MgCd2ZnTe4 (Pmm2) | PET-MAD-S 1.6+D3(BJ) (machine-learned potential) | lowest zone-center optical phonon frequency (negative if imaginary): 35.93 1/cm | isotropic average of the lattice thermal conductivity tensor at 300 K: 5.508 W/(m K) | average lattice thermal conductivity of the isotopically pure crystal at 300 K: 5.635 W/(m K)
Al(100) on MgSiAs2(101) | r²SCAN+rVV10 with HSE06 band edges (remark: this method failed a lab check: a barrier's change between two metals on one substrate) | n-type Schottky barrier: 0.836 eV | p-type Schottky barrier: 0.920 eV
wurtzite ZnO (P63mc), Cu on Zn's site next to Na on Zn's site | r2SCAN (remark: a level of Na_Zn may be missing) | complex binding energy for Cu_Zn[+1] + Na_Zn[−1] -> (Cu_Zn-Na_Zn)[0] (energy released on pairing): 0.53 eV | complex binding energy for Cu_Zn[0] + Na_Zn[−1] -> (Cu_Zn-Na_Zn)[−1] (energy released on pairing): 0.16 eV
As2BaZr (R3m) | r²SCAN+rVV10 | bare intraband plasma frequency ħω_p: 1.91 eV | smallest eigenvalue of the unscreened plasma frequency tensor: 1.48 eV | lowest plasmon frequency: 0.48 eV | energy width of the transparent range above the plasmon: 0.07 eV | opaque-surface solar absorptance α_sol: 61 % | daylight transmittance of a 10 nm film: 51 %
O8S2Sn (C2/m) | r²SCAN+rVV10 | energy above the convex hull: 106 meV per atom | cohesive energy of the solid: 4.34 eV atom⁻¹ | calculated density: 3.64 g/cm^3 | formation energy per atom including spin-orbit coupling: -1.396 eV atom⁻¹; vs lab value: O8S2Sn (phase not stated): formation enthalpy = -389.4 kcal/mol (298 K)
In0.59Sn0.41Ox glass | r²SCAN+rVV10 (remark: a learned potential made the glass) | constant-volume specific heat (harmonic approximation, 100 K): 0.160 J g⁻¹ K⁻¹ | constant-volume specific heat (harmonic approximation, 150 K): 0.235 J g⁻¹ K⁻¹ | constant-volume specific heat (harmonic approximation, 200 K): 0.292 J g⁻¹ K⁻¹ | constant-volume specific heat (harmonic approximation, 250 K): 0.334 J g⁻¹ K⁻¹ | constant-volume specific heat (harmonic approximation, 300 K): 0.365 J g⁻¹ K⁻¹ | constant-volume specific heat (harmonic approximation, 400 K): 0.403 J g⁻¹ K⁻¹
Co4Fe (C2/m) | r2SCAN | ε_2 at 0.5 eV excluding the intraband (Drude) term: 59 | ε_2 at 0.75 eV excluding the intraband (Drude) term: 24 | ε_2 at 1 eV excluding the intraband (Drude) term: 15 | ε_2 at 1.25 eV excluding the intraband (Drude) term: 9.7 | ε_2 at 1.5 eV excluding the intraband (Drude) term: 9.3 | ε_2 at 2 eV excluding the intraband (Drude) term: 14
Tl3TiCl6 (P21/c) | r²SCAN+U+rVV10 | electron effective mass: 7.30 mₑ
AmCl4La (C2/c) | r²SCAN+rVV10 | effective mass of electrons at an angle of 4° to the crystallographic c axis: 0.48 mₑ | electron effective mass at 4° from the normal to the bc plane: 4.1 mₑ | electron effective mass m_e* along the b direction: 10 mₑ
Ru2Ti (Fd-3m), on the lattice of TiCo2 | MS1 | electronic density of states near the Fermi level (within about 0.2 eV): 0.909 states/eV per atom
Ge3Nb2SiV6 (C2) | MACE-MPA-0 (machine-learned potential) | isotropic shear modulus μ (Hill approximation): 80.86 GPa | isotropic Young's modulus in the Voigt–Reuss–Hill (VRH) scheme: 208.7 GPa | Poisson's ratio (Voigt–Reuss–Hill average): 0.291 | polycrystalline longitudinal sound velocity: 6.284 km s⁻¹ | speed of sound (shear waves, polycrystal): 3.413 km s⁻¹ | θ_D from elastic constants: 462.8 K
BaNaS3Sb (P21/c), conduction-band electrons | r²SCAN+SOC | Seebeck coefficient α for a doping density of 1e+18/cm³ at 900 K: -675 uV/K | Seebeck coefficient α for a doping density of 1e+19/cm³ at 900 K: -477 uV/K | Seebeck coefficient α for a doping density of 1e+20/cm³ at 900 K: -280 uV/K | Seebeck coefficient α for a doping density of 1e+21/cm³ at 900 K: -97 uV/K
Laves phase CsBi2 (Fd-3m) | r²SCANh | length of lattice vector a: 9.774 Å; vs lab value: a = 9.746 Å (C15)
Al2B28Sc (P1) | r²SCAN+SOC | valence-band spin splitting: 0.00 meV | spin-splitting energy ΔE (CB): 0.00 meV
Ca4BiTe2I (I4/mmm) | LDA (remark: doubtful) | electron effective mass: 0.29 mₑ
CrO6PdTe (001) surface (P42nm), top layer Cr, then 2 O | r2SCAN | electron work function: 4.32 eV
B6Co12Tb (R-3m) | r2SCAN | mean atomic volume: 9.8 Å³/atom
CoGeMnRh (F-43m), +2% uniaxial strain along [111], other dimensions held | LDA | magnetization M: 1.25 μ_B/atom; vs lab value: CoGeMnRh (LiMgPdSn-type (Y-type) cubic Heusler, F-43m): saturation moment per atom = 1.225 μB (5 K, vibrating sample magnetometry up to 50 kOe)
Ba3In4Pd2 (C2/m) | r2SCAN | nearest-neighbour Pd–In distance: 2.78 Å | nearest-neighbour Ba–Pd distance: 3.43 Å | nearest-neighbour Ba–In distance: 3.48 Å
Pt2SnY (0001) surface (P63/mmc), top layer Y, then Pt | r2SCAN | electron work function: 2.27 eV
LaAu2Zn3 (P6/mmm), (20-21) surface | r2SCAN | γ_surf: 1.08 J/m²
Ba(C6H4O2N)(NO3) (P-1) | HSE06 | calculated E_g^dir: 4.45 eV
AlAs, As on the Al site | HSE06 | FWHM at 300 K of the luminescence from hole capture by a centre of charge 0: 0.26 eV
Al2Ca3O12Si3 (Ia-3d) | GW (G0W0 from r²SCAN) | calculated band gap: 8.56 eV
ErMg2 (I41/amd) | PBEsol | magnetization M: 0.80 μ_B/atom
AlGe3Ru4 (P4/mmm) | r2SCAN | ħω_p: 6.01 eV | square root of the mean-square Fermi velocity: 9.09 ×10⁵ m/s | interconnect figure of merit ρλ: 12.8 ×10⁻¹⁶ Ω m² | minimum plasma frequency: 5.27 eV | maximum Drude plasma frequency: 6.35 eV | best-axis ρλ: 11.6 ×10⁻¹⁶ Ω m²
AgPt2Y (P4/mmm) | r2SCAN | ε_2 at 0.5 eV excluding the intraband (Drude) term: 6.7 | ε_2 at 0.75 eV excluding the intraband (Drude) term: 12 | ε_2 at 1 eV excluding the intraband (Drude) term: 25 | ε_2 at 1.25 eV excluding the intraband (Drude) term: 31 | ε_2 at 1.5 eV excluding the intraband (Drude) term: 46 | ε_2 at 2 eV excluding the intraband (Drude) term: 28
GeS5Sn4 (I4) | r2SCAN | principal component of the electric field gradient at the tin site: 4.90 ×10²¹ V/m² | quadrupole asymmetry parameter for tin: 0.75 | principal component of the electric field gradient at the germanium site: -5.04 ×10²¹ V/m² | quadrupole asymmetry parameter for germanium: 0.00 | magnitude of e²qQ/h at the Ge site: 23.9 MHz | highest nuclear quadrupole resonance frequency of germanium: 3.98 MHz
F12Sn5 (P21/c) | r2SCAN | enthalpy of formation: -2.51 eV atom⁻¹
Ba2Sr3As4 (P21/c), N on As's site, site 4e at 0.4 0.53 0.68, in the growth that favours it most | r²SCAN+rVV10 with HSE06 band edges (remark: further charges may be stable) | formation energy with the Fermi level at midgap: 1.68 eV
BiIr2O6Pd (Cmmm) | r2SCAN | shear modulus: 74.9 GPa | E: 202 GPa
GaN(10-10)–ZrC interface | r2SCAN | specific interface energy γ_i: 1.11 J/m²